Computed values

Within r2SCAN+rVV10, the (10-10) surface of RaZrSe3 (space group P63/mmc) is found to have a work function of 4.32 eV. Within HSE12s, the (11-20) surface plane of Ni3Fe intermetallic (space group #166) (7.4 Å thick film) (remark: doubtful: the run may have ended in a false, metastable or unconverged electronic or spin state) is found to have a work function of 4.14 eV. The (110) surface plane of vanadium tungsten oxide VWO4 (space group #65) (a half layer of V termination above O) was studied in r2SCAN meta-GGA, where its work function equals 4.05 eV. the (100) 3C-SrIrO3 surface was studied in r2SCAN meta-GGA, where its work function equals 5.16 eV. Experimentally, SrIrO3 (orthorhombic perovskite, Pnma) has a work function of 5.3 eV (film, XPS secondary electron cut-off). Within r2SCAN+rVV10, the (20-1) 1T''-VTe2 surface (2 Te termination above Te) is found to have a work function of 5.18 eV. Experiment gives VTe2 (P-3m1) a work function of 4.7 eV (film, 1 layer, (001) face, 300 K, synchrotron photoemission). Within r2SCAN meta-GGA, the (010) surface plane of PdPtCdBi intermetallic (space group #63) is found to have a work function of 4.28 eV. The (11-20) surface plane of iron cobalt gallium silicide Fe2Co4GaSi (space group #166) was studied in r2SCAN meta-GGA, where its work function equals 4.74 eV. The (0001) surface of LaRhIn (space group P-62m) (ending in Rh2In3 over La3Rh) was studied in r2SCAN meta-GGA, where its work function equals 4.03 eV. Within r2SCAN meta-GGA, the (151) surface plane of LiPtZn3 intermetallic (space group #63) is found to have a work function of 4.36 eV. Within r2SCAN meta-GGA, the (10-12) surface of Ni2Ga (space group P63/mmc) (no spin) is found to have a work function of 4.79 eV. The (11-20) surface plane of CaCu3 intermetallic (space group #166) (6.2 Å thick film) was studied in DFT (PBEsol), where its work function equals 3.98 eV. The (310) surface of V8N (space group P42/mnm) was studied in r2SCAN meta-GGA, where its work function equals 4.15 eV. The (110) surface plane of ScTi2Sn intermetallic (space group #63) (Sn termination above Ti) was studied in r2SCAN meta-GGA, where its work function equals 4.53 eV. The (110) surface plane of lanthanum osmium oxide La4Os6O19 (space group #197) (O termination above La2O3) was studied in r2SCAN meta-GGA, where its work function equals 3.55 eV. The (011) surface plane of NdFeRu intermetallic (space group #74) was studied in r2SCAN meta-GGA, where its work function equals 2.86 eV. The (111) surface of PaPt5 (space group F-43m) (ending in Pt over Pt and Pa) was studied in r2SCAN meta-GGA, where its work function equals 5.21 eV. The (001) surface plane of cerium cobalt germanide CeCo2Ge2 (space group #139) (a half layer of Ce termination above Ge) was studied in r2SCAN meta-GGA, where its work function equals 2.51 eV. Within r2SCAN meta-GGA, the (101) surface plane of YReCo intermetallic (space group #74) is found to have a work function of 2.53 eV. Within r2SCAN meta-GGA, the (112) MgB2C2 surface (space group #64) (a half layer of B4C2 termination above C) is found to have a work function of 4.52 eV. The (110) surface of antiperovskite Fe3RhN (space group Pm-3m) (ending in half a plane of Fe over FeRhN) was studied in r2SCAN meta-GGA, where its work function equals 3.89 eV. The (10-10) surface plane of Sr6PtBi2 intermetallic (space group #189) (22.9 Å thick film) was studied in DFT (PBEsol), where its work function equals 2.58 eV. The (10-12) surface of CrTi2O6 (space group P-31m) was studied in DFT (PBEsol), where its work function equals 5.82 eV. A (10-10) film of YZn2Ga (about 7 Å thick (on the ordered crystal's own axes)) was studied in r2SCAN meta-GGA, where its work function equals 3.05 eV. Within r2SCAN meta-GGA, the (001) surface plane of strontium rhodium gallium antimonide Sr2Rh4GaSb3 (space group #115) (Sb termination above 2 Rh) is found to have a work function of 4.31 eV. The (100) surface of GaSi64 (space group P-43m) (ending in 8 Si over 8 Si, 8 Si, 8 Si, 8 Si, 8 Si and GaSi8) was studied in r2SCAN meta-GGA, where its work function equals 4.89 eV. The (310) surface of Ti4TaN4 (space group I4/m) was studied in r2SCAN meta-GGA, where its work function equals 3.00 eV. the (100) La6Ti3O5Se9 surface (space group #12) (Se termination above Se and La) was studied in r2SCAN meta-GGA, where its work function equals 6.25 eV. The (171) surface plane of zirconium copper germanide Zr2CuGe4 (space group #63) was studied in r2SCAN meta-GGA, where its work function equals 4.40 eV. The (010) surface plane of IrRh intermetallic (space group #59) (11.4 Å thick film) was studied in MS0, where its work function equals 5.45 eV. Within r2SCAN meta-GGA, the (100) surface plane of scandium rhodium carbide Sc3RhC4 (space group #71) (Sc3RhC4 termination above Sc3RhC4) is found to have a work function of 3.79 eV. Within BEEF-vdW, the (100) surface plane of Rh3Al intermetallic (space group #139) (5.7 Å thick film) is found to have a work function of 5.08 eV. Within r2SCAN+SOC, the (001) surface plane of scandium hafnium nitride Sc3Hf2N4 (space group #12) (13.4 Å thick film) is found to have a work function of 3.71 eV.